{"formula": "Li2CaNiH4", "sg": "I-42m", "xc": "DFT-r2SCAN", "highest vibration at Γ, without the longitudinal shift [cm⁻¹]": 1604, "frequency of the strongest infrared line [cm⁻¹]": 1591, "share of the strongest infrared line in the strength of all [%]": 23, "strength of the strongest infrared line [km/mol per formula unit]": 859, "strength per volume of all the infrared lines [km/mol per Å³]": 48.79}
{"formula": "orthorhombic vanadium rhodium phosphide VRhP", "sg": "Pnma, No. 62", "xc": "DFT-PBE", "density [g/cm³]": 7.75, "energy above competing phases [meV/atom]": -3, "cohesive energy [eV/atom]": 5.66, "states at Fermi level [per eV per atom]": 0.34}
{"formula": "monoclinic actinium nickel hydride Ac2NiH6", "sg": "P21/m, No. 11", "xc": "DFT-r2SCAN", "density [g/cm³]": 6.77, "energy above competing phases [meV/atom]": 22, "cohesive energy [eV/atom]": 3.44}
{"formula": "tetragonal V2OSe2", "sg": "I4/mmm, No. 139", "xc": "r²SCAN+rVV10", "largest atomic moment [μB]": 1.25, "magnetisation [T]": 0.00, "size of the spin polarisation at Fermi level [%]": 0.0, "lead of parallel spins over the best other order [meV per magnetic atom]": -36}
{"formula": "orthorhombic ordered In0.25Al0.75As0.25P0.25Sb0.5", "sg": "Pmm2, No. 25", "xc": "DFT-HSE06", "computed band gap [eV]": 1.14}
{"formula": "Li2BeF4", "sg": "I-42m", "xc": "r²SCAN+rVV10", "computed least direct gap [eV]": 9.09}
{"formula": "trigonal YRh3In2 intermetallic", "sg": "P-3m1, No. 164", "case": "without spin polarization", "xc": "DFT-r2SCAN", "density [g/cm³]": 9.94, "cohesive energy [eV/atom]": 4.92, "states at Fermi level [per eV per atom]": 0.30}
{"formula": "rhombohedral CaCN2", "sg": "R-3m, No. 166", "xc": "SevenNet-0 (machine-learned potential)", "volume [Å³/atom]": 14.9, "experiment": "volume = 14.54 Å³/atom (diffraction)"}
{"formula": "monoclinic manganese copper silicide Mn7CuSi13", "sg": "Cc, No. 9", "xc": "DFT-r2SCAN", "remark": "without LO-TO splitting", "highest zone-center phonon frequency [cm-1]": 569}
{"formula": "orthorhombic Zn14As2S17", "sg": "Amm2, No. 38", "xc": "r²SCAN+rVV10", "net magnetic moment [μB/atom]": 0.00}
{"formula": "La2TeI2", "sg": "R-3m", "xc": "vdW-DF3-opt2", "exfoliation energy [meV/Å²]": 14.0}
{"formula": "monoclinic Cs5Ni2B3O10", "sg": "P2, No. 3", "xc": "r²SCAN+U", "volume [Å³/atom]": 22.4}
{"formula": "trigonal scandium indium gallium nitride ScIn4GaN6", "sg": "P3m1, No. 156", "case": "biaxial ε∥ = +0.5%, (0001) plane", "xc": "DFT (LDA)", "volume [Å³/atom]": 14.3}
{"formula": "tetragonal Au3In4 intermetallic", "sg": "I4/mmm, No. 139", "xc": "WC", "density of states within about 0.2 eV of the Fermi level [states/eV per atom]": 0.290}
{"formula": "trigonal vanadium chromium osmium silicide V2CrOs2Si", "sg": "P-3m1, No. 164", "xc": "DFT-r2SCAN", "density [g/cm³]": 12.15, "cohesive energy [eV/atom]": 6.05, "states at Fermi level [per eV per atom]": 0.203}
{"formula": "orthorhombic HfGeTe4", "sg": "Pmn21, No. 31", "xc": "DFT-r2SCAN", "net magnetic moment [μB/atom]": 0.00}
{"formula": "VWMo", "sg": "Fmm2", "case": "(111) surface", "xc": "DFT-r2SCAN", "surface energy [J/m2]": 3.47}
{"formula": "orthorhombic lanthanum iridium germanide La2Ir3Ge4", "sg": "Cmcm, No. 63", "xc": "a learned potential, quasi-harmonic to first order, on a structure that the potential relaxed and DFT didn't", "mean linear thermal expansion at 300 K by a learned potential [10⁻⁶/K]": 8.0, "mean linear thermal expansion from 300 to 1000 K by a learned potential [10⁻⁶/K]": 8.3, "mean Grüneisen parameter at 300 K by a learned potential": 1.66, "thermal pressure coefficient at 300 K by a learned potential [MPa/K]": 3.40, "thermal expansion along a at 300 K by a learned potential [10⁻⁶/K]": 9.7, "thermal expansion along b at 300 K by a learned potential [10⁻⁶/K]": 6.4}
{"formula": "cubic Sr2CrSbO6", "xc": "DFT-PBE", "bulk modulus [GPa]": 151}
{"formula": "B2 ScAg", "sg": "Pm-3m", "case": "+3% uniaxial strain along [001]", "xc": "DFT-PBE", "resistivity times mean free path, ρλ (in the basal plane) [10⁻¹⁶ Ω m²]": 10.92, "resistivity times mean free path, ρλ (along c) [10⁻¹⁶ Ω m²]": 9.659, "energy relative to the unstrained cell [meV/atom]": 1.192, "uniaxial stress, positive in tension [GPa]": 0.985}
{"formula": "monoclinic ordered Zr0.25Ti0.75GeSi", "sg": "C2, No. 5", "case": "+1% axial strain in the [001] direction", "xc": "DFT-r2SCAN", "density of states within about 0.4 eV of the Fermi level [states/eV per atom]": 0.348, "energy relative to the unstrained cell [meV/atom]": 1.466, "uniaxial stress, positive in tension [GPa]": 3.094}
{"formula": "LuOI", "sg": "P4/nmm", "xc": "r²SCAN+rVV10", "mean electron effective mass [m_e]": 1.95}
{"formula": "GaP:Be ([Be] = 10^17.1 cm⁻³, growth temperature 750 °C, anion share 0.4)", "xc": "r²SCAN", "log10 of the holes per cm³": 17.07, "supersaturation [eV]": -1.10}
{"formula": "KFe2As2", "sg": "I4/mmm", "case": "(101) surface, 3.6 Å film", "xc": "SevenNet-l3i5 (machine-learned potential)", "surface energy [J/m2]": 1.05}
{"formula": "RaZn2P2", "sg": "Pnma", "xc": "DFT-r2SCAN", "computed least direct gap [eV]": 0.68}
{"formula": "tetragonal ordered Zr0.5Ti0.5O2", "sg": "I-4m2, No. 119", "xc": "DFT (LDA)", "volume [Å³/atom]": 12.5}
{"formula": "orthorhombic titanium ruthenium oxide TiRuO4(100)", "sg": "Cmmm, No. 65", "case": "t_film = 6.5 Å", "xc": "r²SCAN+D3(BJ)", "surface energy [J/m2]": 1.15}
{"formula": "half-Heusler LiMgSb", "case": "temperature: 300, grain: 50", "xc": "DFT-r2SCAN", "lattice thermal conductivity in its best direction at 300 K by the Boltzmann equation in r2SCAN [W/(m K)]": 10.81, "lattice thermal conductivity in its worst direction at 300 K by the Boltzmann equation in r2SCAN [W/(m K)]": 10.81, "ratio of the best direction's lattice thermal conductivity to the worst's at 300 K by the Boltzmann equation in r2SCAN": 1.00, "mean lattice thermal conductivity with one isotope of each element at 300 K by the Boltzmann equation in r2SCAN [W/(m K)]": 10.97, "mean width of the phonons, as a share of their frequency, at 300 K by the Boltzmann equation in r2SCAN [%]": 1.6, "free path beyond which half of the heat is carried at 300 K by the Boltzmann equation in r2SCAN [nm]": 128.3}
{"formula": "PtAuIn4", "sg": "R-3m", "xc": "DFT-PBE", "lattice constant a [Å]": 4.639, "lattice constant c [Å]": 22.84, "density [g/cm³]": 9.965, "mean distance to the nearest neighbour [Å]": 2.806, "shortest distance between two atoms [Å]": 2.777}
{"formula": "trigonal GeBr2", "sg": "P-3m1, No. 164", "xc": "DFT-r2SCAN", "remark": "without LO-TO splitting", "highest zone-center phonon frequency [cm-1]": 195}
{"formula": "LiInO2", "sg": "I41/amd", "case": "-1% biaxial strain in the (001) plane", "xc": "DFT-PBE", "computed smallest direct gap [eV]": 2.635}
{"formula": "orthorhombic lanthanum palladium bismuth antimonide La3Pd3Bi2Sb", "sg": "Cmc21, No. 36", "case": "without spin polarization", "xc": "DFT-r2SCAN", "density [g/cm³]": 9.00, "cohesive energy [eV/atom]": 4.59, "states at Fermi level [per eV per atom]": 0.07}